DFT results

PET-MAD-S 1.6+D3(BJ) (machine-learned potential) predicts that trigonal KScS2 [No. 164] has a lowest zone-center optical phonon frequency (negative if imaginary) of 106.5 1/cm.

r2SCAN+rVV10 gives tetragonal ScCo3Al2 [No. 123] a formation enthalpy of -0.40 eV per atom.

r2SCAN+rVV10 with HSE06 band edges predicts that Fm-3m CdF2(111)/P4_2/mnm TiO2(110), coincidence cell 2 has a hole barrier from CdF2 into TiO2 of -1.51 eV and an electron barrier from TiO2 into CdF2 of 0.341 eV.

r2SCAN+rVV10 predicts that a film of Pm-3m HfIr3(111) on P-3m1 HfS2(0001) (remark: this method failed a lab check: work of separation) has an ideal work of separation (W_sep) of 1.46 J m-2.

r2SCAN+rVV10 predicts that tetragonal Na2MgAs2 [No. 127] has a compression modulus of 42 GPa.

hybrid DFT (HSE06) predicts that tetragonal Sr3Zr2O7 [No. 139] has a computed E_gap of 4.75 eV.

DFT (r2SCAN) predicts that the (100) surface of NaGdSi2N4 [I-4] has a surface energy σ of 1.82 J m-2.

DFT (r2SCAN) gives Sc4Ir5Zn [P4/mmm] a compression modulus of 188 GPa.

r2SCAN+rVV10 gives monoclinic Tl2Cu2MnTe4 [No. 12] an electric field gradient V_zz at Mn of 1.98 ×10²¹ V/m², an asymmetry parameter of the electric field gradient at Mn of 0.06, an unsigned quadrupole coupling constant (QCC) of Mn of 15.8 MHz and a Mn NQR frequency ν_NQR (highest line) of 4.74 MHz.

DFT-PBEsol gives MnGaAl3 [Imma] (+0.75% biaxial strain in the (001) plane) an atomic volume of 15.3 Å³/atom.

DFT-PBEsol predicts that tetragonal AgSn4Se5 [No. 87] has a density of states within about 0.2 eV of the Fermi energy of 0.355 states/eV per atom.

MS2 predicts that fluorite-type lanthanum dihydride [No. 225] has an atomic volume of 14.9 Å³/atom. When it is measured, the volume is 15.09 Å³/atom (diffraction).

r2SCAN+rVV10 gives a film of Pca2_1 HfO2(100) on Fm-3m TaC(100) (remark: an idealized interface; this method failed its lab check) an inverse areal capacitance of the interface with ions free to relax of 0.3 m²/F and a ΔEOT in the static (relaxed-ion) limit of 0.1 Å.

DFT-PBEsol gives CuTi4Al5 [P4/mmm] an elastic tensor component C33 of 159.8 GPa, an elastic tensor component C44 of 118.0 GPa, a ν_VRH of 0.263, a polycrystalline longitudinal sound velocity of 7.083 km/s, a polycrystalline shear wave velocity of 4.014 km/s and a Debye temperature from elastic constants of 536.5 K.

hybrid DFT (HSE06) gives the (001) surface plane of orthorhombic cesium tetrabromomanganate(II) [No. 62] (Cs-terminated, with 2 Br beneath, from the bulk band edges) an E_vac − E_VBM of 6.18 eV.

r2SCAN + spin-orbit coupling predicts that hole carriers in monoclinic CuGaTeSe [No. 9] (remark: The undoped crystal's own electrons and holes change the coefficient by 10 μV/K or more up to 10¹⁹ per cm³ at 900 K, and the second set's often at heavier doping and lower temperature too. Those values hang on the gap, and on giving electrons and holes the same relaxation time. r2SCAN usually makes a gap too narrow. HSE06 gives these bands a gap of 1.26 eV) has a Seebeck coefficient at 300 K and a carrier concentration of 1e+18 cm⁻³ of 424 uV/K, a Seebeck coefficient at 300 K and a carrier concentration of 1e+19 cm⁻³ of 245 uV/K, a Seebeck coefficient at 300 K and a carrier concentration of 1e+20 cm⁻³ of 116 uV/K and a Seebeck coefficient at 300 K and a carrier concentration of 1e+21 cm⁻³ of 48 uV/K.